1. tetragonal Rb2CuCl4·2H2O (No. 136): r2SCAN+U volume 17.9 Å³ per atom; vs experiment: volume = 17.81 Å³/atom (diffraction)
2. orthorhombic Ba-Pd-In compound BaPd6In6 (No. 71): DFT (r2SCAN) Ba 5d PDOS at E_F (states/eV/Ba atom) 0.62, Pd 4d PDOS at E_F (states/eV/Pd atom) 0.30, In 5s PDOS at E_F (states/eV/In atom) 0.064, In 5p PDOS at E_F (states/eV/In atom) 0.49